First-principles data

PBE run on rock-salt LaSb (Fm-3m) finished: unit cell dimension a = 6.549 Å; vs experiment: a = 6.49 Å (diffraction)
HSE06 run on body-centered tetragonal NbO2 (I41/a), -1% biaxial strain in the (001) plane finished: unit cell dimension a = 13.57 Å, cell parameter along the c axis = 5.992 Å, density = 6.013 g cm⁻³, mean nearest-neighbor separation = 1.938 Å, minimum distance from Nb to its nearest neighbors = 1.904 Å, longest Nb bond length in the first coordination shell = 2.168 Å; vs experiment: unstrained NbO2 (tetragonal, I41/a): density = 5.9 g/cm³ (theoretical density); unstrained NbO2 (tetragonal, distorted rutile superstructure, I41/a): a = 13.71, c = 5.985 Å (X-ray diffraction)
r2SCAN run on NaIBr2 (P63/mmc), Te substituting for Br, 1 in 16 finished: unit cell dimension a = 4.560 Å, cell parameter along the c axis = 16.79 Å, ⟨d⟩ from the doped site to its 4 NNs = 3.060 Å, change in average atomic volume = 1.094 %
r2SCAN run on cubic ScN finished: unit cell dimension a = 4.510 Å, density = 4.270 g cm⁻³, mean nearest-neighbor separation = 2.255 Å, minimum distance from N to its nearest neighbors = 2.255 Å, longest N bond length in the first coordination shell = 2.255 Å; vs experiment: a = 4.498 Å (powder X-ray diffraction), density = 4.21 g/cm³ (cubic, theoretical (fully dense) density)
HSE06 run on fergusonite LaNbO4 (C2/c) finished: unit cell dimension a = 7.393 Å, b = 11.57 Å, cell parameter along the c axis = 5.235 Å; vs experiment: a = 7.358, b = 11.538, c = 5.213 Å (single crystal, single-crystal X-ray diffraction, on the paper's own axes)
PBEsol run on trigonal Co-Cu-Al compound Co3CuAl2 (P3m1), at 6 GPa finished: unit cell dimension a = 2.573 Å, cell parameter along the c axis = 11.78 Å, density = 7.235 g cm⁻³, mean nearest-neighbor separation = 2.429 Å, minimum distance from Cu to its nearest neighbors = 2.493 Å, longest Cu bond length in the first coordination shell = 2.573 Å
r2SCAN+D3(BJ) run on trigonal HfSeTe (P3m1) finished: unit cell dimension a = 3.863 Å, cell parameter along the c axis = 6.510 Å, density = 7.601 g cm⁻³, mean nearest-neighbor separation = 2.739 Å, average distance between Hf and its 6 nearest neighbours = 2.775 Å
PBEsol run on tetragonal Ta-Mn-Pd compound TaMnPd6 (P4/mmm), at 5 GPa finished: unit cell dimension a = 3.859 Å, cell parameter along the c axis = 7.701 Å, density = 12.66 g cm⁻³, mean nearest-neighbor separation = 2.717 Å, minimum distance from Mn to its nearest neighbors = 2.729 Å, longest Mn bond length in the first coordination shell = 2.739 Å
r2SCAN run on chalcopyrite ZnGeAs2 (I-42d), Fe on the Ge site, 1 in 8 finished: unit cell dimension a = 5.655 Å, cell parameter along the c axis = 11.22 Å, ⟨d⟩ from the doped site to its 4 NNs = 2.399 Å, change in average atomic volume = -0.474 %
r2SCAN run on monoclinic Nb-V-Al compound NbV2Al3 (C2/m) finished: unit cell dimension a = 9.022 Å, b = 3.868 Å, cell parameter along the c axis = 5.566 Å, density = 5.101 g cm⁻³, mean nearest-neighbor separation = 2.667 Å, conventional-cell β = 112.4 deg
r2SCAN run on monoclinic ordered Sn0.1Ge0.9 (Cm) finished: unit cell dimension a = 13.52 Å, b = 4.077 Å, cell parameter along the c axis = 9.990 Å, density = 5.351 g cm⁻³, mean nearest-neighbor separation = 2.473 Å, conventional-cell β = 119.4 deg
r2SCAN run on Ca2MgNi4Sb3 (P-4m2) finished: unit cell dimension a = 4.313 Å, cell parameter along the c axis = 10.27 Å
r2SCAN run on trigonal Co-Au-In compound CoAuIn3 (P3m1) finished: unit cell dimension a = 4.515 Å, cell parameter along the c axis = 5.534 Å, density = 10.21 g cm⁻³, mean nearest-neighbor separation = 2.701 Å, minimum distance from In to its nearest neighbors = 2.648 Å, longest In bond length in the first coordination shell = 3.060 Å
r2SCAN run on rhombohedral Ga7As5Sb2 (R3m), Zn on the Ga site (site 6 of 7), 14.3% Zn finished: unit cell dimension a = 4.061 Å, cell parameter along the c axis = 71.33 Å, ⟨d⟩ from the doped site to its 4 NNs = 2.509 Å, change in average atomic volume = -0.856 %
PBE run on B2 ErAu finished: unit cell dimension a = 3.568 Å; vs experiment: a = 3.527 Å (diffraction)
r2SCAN run on rhombohedral calcium copper phosphide CaCu4P2 (R-3m) finished: unit cell dimension a = 3.994 Å, cell parameter along the c axis = 22.37 Å, density = 5.743 g cm⁻³, mean nearest-neighbor separation = 2.424 Å
PBEsol run on Ag3VSe4 (P-43m) finished: unit cell dimension a = 6.040 Å, density = 5.204 g cm⁻³, mean nearest-neighbor separation = 2.446 Å
r2SCAN run on tetragonal cesium zinc bismuth arsenide CsZn4BiAs2 (P4/mmm), at 0.5 GPa finished: unit cell dimension a = 4.251 Å, cell parameter along the c axis = 11.08 Å, density = 6.249 g cm⁻³, mean nearest-neighbor separation = 2.713 Å, minimum distance from Cs to its nearest neighbors = 3.788 Å, longest Cs bond length in the first coordination shell = 4.251 Å
AM05 run on orthorhombic Sm4GaSbS9 (Aea2) finished: unit cell dimension a = 13.562 Å, b = 13.863 Å, cell parameter along the c axis = 14.220 Å; vs experiment: a = 13.64, b = 13.983, c = 14.166 Å (293 K, diffraction, on the paper's own axes)
r2SCAN run on tetragonal lanthanum nickel arsenide LaNiAs2 (P4/nmm), -1% biaxial strain in the (001) plane finished: unit cell dimension a = 3.974 Å, cell parameter along the c axis = 10.27 Å, density = 7.114 g cm⁻³, mean nearest-neighbor separation = 2.667 Å, minimum distance from La to its nearest neighbors = 3.138 Å, longest La bond length in the first coordination shell = 3.328 Å
r2SCAN run on hexagonal In-Bi compound InBi (P-6m2), +2% uniaxial strain along [0001] finished: unit cell dimension a = 3.387 Å, density = 8.929 g cm⁻³, mean nearest-neighbor separation = 3.387 Å, minimum distance from In to its nearest neighbors = 3.387 Å, mean lateral strain ε_lat = -0.259 %
HSE06 run on high-pressure clinoenstatite (MgSiO3), As on the Si site, 1 in 8 finished: unit cell dimension a = 9.475 Å, b = 8.859 Å, cell parameter along the c axis = 5.159 Å, ⟨d⟩ from the doped site to its 4 NNs = 1.833 Å, change in average atomic volume = 2.862 %
r2SCAN run on trigonal lanthanum aluminum carbide LaAl2C2 (P-3m1) finished: unit cell dimension a = 3.500 Å, cell parameter along the c axis = 6.602 Å, density = 5.143 g cm⁻³, mean nearest-neighbor separation = 2.225 Å
r2SCAN run on beta-PbO2, Cu on the Pb site, 1 in 8 finished: unit cell dimension a = 4.967 Å, cell parameter along the c axis = 3.309 Å, ⟨d⟩ from the doped site to its 6 NNs = 1.979 Å, change in average atomic volume = -3.529 %